First-principles data

Hf₁₅SiO₃₂ (space group P4̄m2, No. 115) was studied in r2SCAN+rVV10, where its ΔEf equals -3.76 eV per atom. Within r2SCAN meta-GGA, yttrium zinc selenide (Y₂ZnSe) (space group Cmcm, No. 63) is found to have a B0 of 74 GPa. Rb3Ag3P2 (space group R-3m) (at 300 K) was studied in r2SCAN+rVV10, where its κL,a equals 0.94 W/m-K, its κL along b equals 0.94 W/m-K and its c-axis lattice thermal conductivity equals 0.85 W/m-K. OsPS (space group P2₁/c, No. 14) was studied in r2SCAN+rVV10, where its average volume per atom equals 15.1 A^3/atom. the Lu-Pd-Ga compound Lu₄PdGa₁₂ (space group Im3̄m, No. 229) was studied in r2SCAN meta-GGA, where its C11 equals 164 GPa, its C12 equals 53.6 GPa and its C44 equals 59.4 GPa. Co2Ni8Ir (space group C2/m) was studied in r2SCAN meta-GGA, where its absolute value of the spin moment μS at the Co site (SOC included) equals 2.05 Bohr magnetons, its absolute value of the spin moment μS at the Ni site (SOC included) equals 0.80 Bohr magnetons, its absolute value of the spin moment μS at the Ir site (SOC included) equals 0.69 Bohr magnetons and its net μ_spin (SOC) equals 10.42 μB per formula unit. An O vacancy in melt-quenched amorphous Al₂₅Si₁₂.₅O₆₂.₅ (at.%) (average over sites) was studied in HSE06 hybrid DFT (remark: this method failed its lab check; a learned potential made the glass; HSE06 spreads holes too much in silica), where its (2+/+) charge transition level above the VBM equals 4.18 eV, its (2+/+) charge transition level below the CBM equals 1.56 eV, its (+/0) charge transition level above the VBM equals 2.63 eV, its (+/0) charge transition level below the CBM equals 3.11 eV, its (0/−) charge transition level above the VBM equals 5.43 eV and its (0/−) charge transition level below the CBM equals 0.31 eV. gold gallium antimonide (Au₂GaSb) (space group R3̄m, No. 166) was studied in DFT (PBEsol), where its lowest Γ-point phonon frequency excluding acoustic modes (imaginary reported as negative) equals 73.82 1/cm. Within r2SCAN meta-GGA, Zr₄CN₃ (space group Pm3̄m, No. 221) is found to have a C11 of 538 GPa, a C12 of 116 GPa and a C44 of 149 GPa. KNa2BiBr6 (space group R3) (+0.8% biaxial strain in the (0001) plane) was studied in r2SCAN meta-GGA, where its average volume per atom equals 34.1 A^3/atom. Within r2SCAN meta-GGA, M-niobium pentoxide (space group I4/mmm, No. 139) is found to have an average Bader charge of Nb of 2.87 e and an average Bader charge of O of -1.15 e. As measured, Al2Se3 (Cc) has a band gap of 3.1 eV. Within GW (G₀W₀@r2SCAN), aluminum selenide (space group Cc, No. 9) is found to have a calculated bandgap energy of 3.55 eV.